Calculations on the (111) surface of Cu8InGa7O16 [P1] with DFT (r2SCAN) yield a surface energy of 0.8 J/m².
With DFT (r2SCAN), we obtain for KYMg4Se4S2 [P-3m1] a theoretical band gap of 2.5 eV.
With DFT (r2SCAN), we obtain for KN2 [C2/m] a magnetic moment of 0.0 μB per atom.
Calculations on RbLuSe2(0001)/hexagonal MoTe2(0001) with r2SCAN+rVV10 with HSE06 band edges yield a valence offset (film less substrate) of 0.929 eV and a conduction offset (film less substrate) of 2.38 eV.
Calculations on SnV2I6 [P-31m] with r2SCAN+rVV10 yield a largest atomic moment of 2.64 μB, a magnetisation of 0.00 T and a lead of parallel spins over the best other order of -3 meV per magnetic atom.
Calculations on wurtzite AlN [P63mc] with r2SCAN+rVV10 yield a theoretical band gap of 4.9 eV. Measurements on AlN (P63mc) find a band gap of 6.2 eV (adamantine, 300 K).
With DFT (r2SCAN), we obtain for YBiIn2O6 [P-6m2] ((2+2) SL) a density of 7.029 g/cm³, a mean distance to the nearest neighbour of 2.164 Å, a lattice constant a of 3.676 Å, a lattice constant c of 25.17 Å, a mean distance from Y to its 6 nearest neighbours of 2.326 Å and a mean distance from Bi to its 6 nearest neighbours of 2.396 Å.
With DFT (r2SCAN), we obtain for CsAmMo2O8 [Pccm] an energy above hull of 0.0 meV/atom, a cohesive energy of 5.58 eV/atom, a density of 5.75 g/cm³ and a formation energy with spin-orbit coupling of -2.519 eV/atom.
Calculations on La3Cu2Zn3 [Cmcm] with DFT (r2SCAN) yield an absorption of a small sphere in water (400 to 700 nm) of 21 μm²/μm³ and an absorption of a small sphere in water (700 to 1350 nm) of 4.4 μm²/μm³.
With G0W0 and the Bethe-Salpeter equation, for the lowest exciton, which may be dark or indirect, we obtain for K3SmGa3B12S12I [P6322] (r2SCAN-optimized structure) (remark: 4f levels left out) a theoretical optical gap of 3.86 eV. In experiments on it, the optical gap is 2.35 eV (diffuse reflectance).
With r2SCANh, we obtain for Cu16HgIn8Al8S31 [P1] a density of 4.35 g/cm³.
With hybrid DFT (HSE06), we obtain for Nd2CdGe2 [P4/mbm] (remark: 4f levels left out) a theoretical band gap of 0.0 eV.
With hybrid DFT (HSE06), we obtain for Cs4Ag3F10 [I4/mmm] a sizes of the largest moments within atomic spheres (Ag) of 0.64 μB and a sizes of the largest moments within atomic spheres (F) of 0.13 μB.
Calculations on RhPtZnIn [Pmmm] with PET-MAD-S 1.6 (machine-learned potential) yield a lowest optical phonon at the zone centre (negative if imaginary) of 85.88 cm⁻¹.
Calculations on Ti(0001) on InP(110) with r2SCAN+rVV10 (remark: this method failed a lab check: work of separation) yield a work of separation of 2.79 J/m².
With r2SCAN+rVV10, we obtain for nickel diselenide (NiSe2) [P-3m1] a field gradient Vzz (Ni) of 0.81 ×10²¹ V/m², a field gradient's asymmetry (Ni) of 0.00, a quadrupole coupling size (Ni) of 3.18 MHz, a highest NQR line (Ni) of 1.59 MHz, a field gradient Vzz (Se) of 6.18 ×10²¹ V/m² and a field gradient's asymmetry (Se) of 0.00.
Calculations on ordered AlP0.25As0.75 [Pmm2] with DFT (r2SCAN) yield a density of 3.390 g/cm³, a mean distance to the nearest neighbour of 2.418 Å, a lattice constant a of 3.979 Å, a lattice constant b of 7.959 Å, a lattice constant c of 5.625 Å and a mean distance from the Al site to its 4 nearest neighbours of 2.437 Å.
Calculations on K4La3AcSe8 [R-3m] with r2SCAN+rVV10 yield a mean Bader basin volume (K) of 21.9 Å³, a mean Bader basin volume (La) of 22.5 Å³, a mean Bader basin volume (Ac) of 25.7 Å³ and a mean Bader basin volume (Se) of 42.1 Å³.
With DFT (r2SCAN), we obtain for Li3NbO4 [Pnma] an electron self-trapping energy of 1.03 eV, a depth of the self-trapped electron's level of 2.26 eV and a depth of the level of an electron self-trapped on Nb of 2.26 eV.
With DFT (r2SCAN), we obtain for CuPt-ordered In0.5Ga0.5P [R3m] (remark: signs depend on the cell's orientation) a Pockels coefficient (r33) of -3.46 pm/V, a Pockels coefficient (r22) of 1.19 pm/V, a Pockels coefficient (r51) of 0.75 pm/V and a Pockels coefficient (r13) of 0.67 pm/V.
With r2SCAN shifted to the HSE06 gap, we obtain for Nd6TcO12 [R-3] (remark: 4f levels left out) a theoretical onset above band gap of 0.06 eV, an onset of direct absorption at 10 per μm of 3.16 eV, a direct absorption at 589 nm of 0.00 per μm and an efficiency of an ideal solar cell 0.5 μm thick by direct absorption of 12.1 %.
With DFT (r2SCAN), we obtain for wurtzstannite copper zinc tin sulfide a bulk modulus of 76 GPa. Measurements on Cu2ZnSnS4 (ordered kesterite, I-4) find a bulk modulus of 74 GPa (300 K, high-pressure powder XRD).
Calculations on ZrAl3-type Pd3Tl with DFT (r2SCAN) yield a colour CIELAB (L*) of 84, a colour CIELAB (a*) of 1, a colour CIELAB (b*) of 7 and a colour CIELAB (C*) of 7.
Calculations on Tl3BSe2S [P21/m] with r2SCAN+rVV10 yield a mean Bader charge (Tl) of 0.55 e, a mean Bader charge (B) of 1.22 e, a mean Bader charge (Se) of -0.85 e and a mean Bader charge (S) of -1.19 e.